compound, symmetry, system, method, resistivity from phonons at 300 K (in the basal plane) [μΩ cm], resistivity from phonons at 300 K (along c) [μΩ cm], electron-phonon coupling constant λ, electrons' mean free path at 300 K [nm], expt.
Ag, Fm-3m, "+1.6% uniaxial strain along [111], other dimensions held", DFT (r2SCAN), 1.896, 1.968, 0.152, 46.14, "unstrained Ag (Fm-3m): resistivity 1.6 μΩ cm (bulk), resistivity 1.61 μΩ cm (bulk), electron–phonon coupling constant 0.1 (empirical, from tunnelling, Tc and specific heat)"
Ni3Sn, I4/mmm, -, DFT (r2SCAN), 9.591, 4.789, 0.146, 13.65, "Ni3Sn (P63/mmc): resistivity 6.5 μΩ cm (single crystal, 300 K, resistivity with current along c)"